Formula	Space group	System	Functional	Result	lab value
D022 TiAl3	I4/mmm, #139	-	PBEsol	density of states N(E) averaged over approximately EF ± 0.2 eV 0.436 states/eV per atom; mean Fermi velocity ⟨vF⟩ 4.599 10⁵ m/s; isotropically averaged Drude plasma energy 4.250 eV; unscreened plasma energy in the basal plane 4.363 eV; Drude ħω_p (c-axis component) 4.015 eV; orientationally averaged ρλ figure of merit 14.25 10⁻¹⁶ Ω m²	-
cubic Mg2Sn	-	at a pressure of 1 GPa	PBEsol	density of states N(E) averaged over approximately EF ± 0.2 eV 0.075 states/eV per atom; Voigt–Reuss–Hill shear modulus 29.85 GPa; VRH Young's modulus 74.24 GPa; elastic stiffness constant C11 82.18 GPa; elastic stiffness constant C12 31.23 GPa; elastic stiffness constant C44 33.19 GPa	Mg2Sn (Fm-3m) at ambient pressure: shear modulus 34.2 GPa (single crystal, isotropic average of measured single-crystal elastic constants), C11 82 GPa, C12 20.8 GPa (300 K), C44 36.6 GPa (sound velocities)